First-principles data

Formula  Symmetry  System  measured  Method  Remark  Result
silver bismuth ditelluride (AgBiTe2)  R-3m, no. 166  started as R-3m  AgBiTe2 (P-3m1): volume 29.89 Å³/atom (diffraction)  MS0  -  volume per atom 28.3 Å³/atom
B2 MnNi(111) slab  Pm-3m, no. 221  terminated by a half-occupied layer of Ni over Mn  -  r2SCAN  -  local moment on the nickel atoms nearest the surface 0.83 Bohr magnetons; local moment on the manganese atoms nearest the surface 3.96 Bohr magnetons
LiPuSnCl6  P-31c  -  -  r2SCAN+U  -  total magnetic moment per atom 0.56 μB/atom
CoSeO3·H2O  P21/c  -  -  r2SCAN+U+rVV10  -  bulk modulus 34 GPa
KNa2PO2S2  C2, no. 5  -  -  r2SCAN  -  dNN(P–O) 1.53 Å; dNN(P–S) 2.07 Å; dNN(Na–O) 2.24 Å; dNN(K–O) 2.94 Å
LaCuSe2  P21/c, no. 14  free holes  -  r2SCAN+SOC  -  600 K Seebeck coefficient when doped to 1e+18 carriers per cubic centimeter 532 uV/K; 600 K Seebeck coefficient when doped to 1e+19 carriers per cubic centimeter 337 uV/K; 600 K Seebeck coefficient when doped to 1e+20 carriers per cubic centimeter 168 uV/K; 600 K Seebeck coefficient when doped to 1e+21 carriers per cubic centimeter 81 uV/K
V3CrFe2  P4/mmm  -  -  r2SCAN  -  volume per atom 12.8 Å³/atom
C17H22O5S  P1, no. 1  at 1.5 GPa  C17H22O5S (P1) at ambient pressure: volume 9.11 Å³/atom (100 K, diffraction)  HSE06+D3(BJ)  -  volume per atom 8.2 Å³/atom
LaGa2  P6/mmm, no. 191  -  -  r2SCAN  -  DOS at the Fermi level 0.45 per eV per atom
GaN–a-Nb0.9Mg0.1O1.43N0.61 interface  -  -  -  r2SCAN with hybrid band edges  a learned potential made the glass  VBO (GaN − Nb0.9Mg0.1O1.43N0.61) 0.01 eV
Bi2Sb2S3  R-3m, no. 166  electrons in the conduction band  -  HSE06+SOC  -  600 K Seebeck coefficient when doped to 1e+18 carriers per cubic centimeter -45 uV/K; 600 K Seebeck coefficient when doped to 1e+19 carriers per cubic centimeter -194 uV/K; 600 K Seebeck coefficient when doped to 1e+20 carriers per cubic centimeter -181 uV/K; 600 K Seebeck coefficient when doped to 1e+21 carriers per cubic centimeter -72 uV/K
Sr3TiO5  I4/mcm, no. 140  -  -  r2SCAN  -  electric field gradient Vzz at Ti -2.98 ×10²¹ V/m²; EFG asymmetry (Ti) 0.00; magnitude of the Ti quadrupole coupling constant 17.8 MHz; highest ν_NQR(Ti) 3.81 MHz
LiGeBiTe3  P3m1, no. 156  -  -  vdW-DF3-opt2  doubtful  average electron effective mass 0.21 m_e
La2IrAu  R-3m, no. 166  -  -  r2SCAN  -  elastic stiffness C11 103 GPa; elastic stiffness C12 48.0 GPa; elastic stiffness C13 51.2 GPa; elastic stiffness C33 82.9 GPa; elastic stiffness C44 33.2 GPa; elastic stiffness C14 11.3 GPa
Mg3Zn4O7  R3m, no. 160  -  -  MACE-MPA-0 (machine-learned potential)  -  bulk modulus 124 GPa
CsCrO3(OH)  P21/c, no. 14  -  -  HSE06  -  calculated band-gap energy 4.38 eV
SrSi(BO3)2  R-3, no. 148  -  -  r2SCAN  -  elastic stiffness C15 -29.4 GPa
BaVO3Cl  Pnma, no. 62  electrons in the conduction band  -  HSE06+SOC  -  max. power factor/τ (T = 300 K) 6.5 ×10¹⁰ W/(m K² s); max. power factor/τ (T = 600 K) 9.2 ×10¹⁰ W/(m K² s); max. power factor/τ (T = 900 K) 8.8 ×10¹⁰ W/(m K² s)
LiAc3Co2O9  P-3m1  -  -  r2SCAN+SOC  -  orbital moment μL of Co for spins parallel to [0.45 0.91 1] 0.020 Bohr magnetons; orbital moment μL of Co for spins parallel to [0.50 1 −0.45] 0.024 Bohr magnetons
Rb2AcBiSe4  P2/m, no. 10  -  -  r2SCAN+rVV10  -  energy above the hull (EAH) 11 meV per atom; crystal binding energy relative to isolated atoms 3.85 eV atom⁻¹; mass per unit volume 5.67 g cm⁻³; heat of formation with spin-orbit effects included -1.454 eV atom⁻¹
YMg2Zn4  Immm, no. 71  -  -  r2SCAN  metallic, and in good metals electrons carry most of the heat  Pugh's ductility index (B/G) 2.14; longitudinal sound velocity 4.47 km/s; sound velocity vT (shear mode) 2.40 km/s; mean sound speed 2.68 km/s; Debye temperature θD 299 K; theoretical minimum κL 0.72 W/m·K
TlSeO3  P21/c  -  -  r2SCAN shifted to the HSE06 gap  -  energy at which direct absorption first reaches 1 per micrometre 3.09 eV; calculated optical absorption onset relative to Eg 0.28 eV; energy at which direct absorption first reaches 10 per micrometre 3.25 eV; linear absorption coefficient (direct transitions, 589 nm) 0.00 per μm; ideal PCE at 0.5 μm absorber thickness (direct transitions only) 3.2 %
WCoNi2  I-4m2, no. 119  -  -  r2SCAN  -  largest on-site spin moment (sphere-integrated) 1.04 Bohr magnetons
TlScMo2O8  P-3m1, no. 164  electrons in the conduction band  -  r2SCAN+SOC  -  max. power factor/τ (T = 300 K) 15 ×10¹⁰ W/(m K² s); max. power factor/τ (T = 600 K) 29 ×10¹⁰ W/(m K² s); max. power factor/τ (T = 900 K) 39 ×10¹⁰ W/(m K² s)
Ag2HgSnTe2Se2  C2, no. 5  -  -  r2SCAN+rVV10  -  hole effective mass at 29° from the c* axis 0.57 m_e; hole effective mass along the b axis 0.64 m_e; hole effective mass mh* at 29° from [100] 0.91 m_e
BaTi2Te4  P2/m, no. 10  -  -  optB88-vdW  -  volume per atom 32.8 Å³/atom
Ta2RhAl3  P63/mmc  -  -  PBEsol  without LO-TO splitting  highest optical phonon frequency at Γ 535 cm^-1
Rb2Ag2ZrSe4  C222  at 4 GPa  -  HSE06  -  calculated min. direct gap 2.786 eV; median of the optical transition energies 6.234 eV
MgHf  P-3m1, no. 164  -  -  r2SCAN  -  unscreened Drude plasma energy 3.34 eV; minimum unscreened plasma energy over polarizations 2.17 eV; lowest volume plasmon energy Ep 14.88 eV; localized surface plasmon resonance quality factor −ε1/ε2 at 633 nm 0.26; absorptance averaged over the solar spectrum in the opaque limit 36 %; VLT (10 nm film) 21 %
Rh5GaAl4  P4/mmm  -  -  r2SCAN  -  reflectance at 450 nm 44 %; reflectance at 550 nm 43 %; reflectance at 633 nm 46 %; reflectance at 650 nm 47 %
Hf4Mn3Rh  P2/m, no. 10  -  -  r2SCAN  -  electric field gradient Vzz at Rh -1.66 ×10²¹ V/m²; EFG asymmetry (Rh) 0.01
SrCu2SiS4  I-42m, no. 121  +1.2% biaxial strain in the (001) plane  -  r2SCAN  without LO-TO splitting  highest optical phonon frequency at Γ 517 cm^-1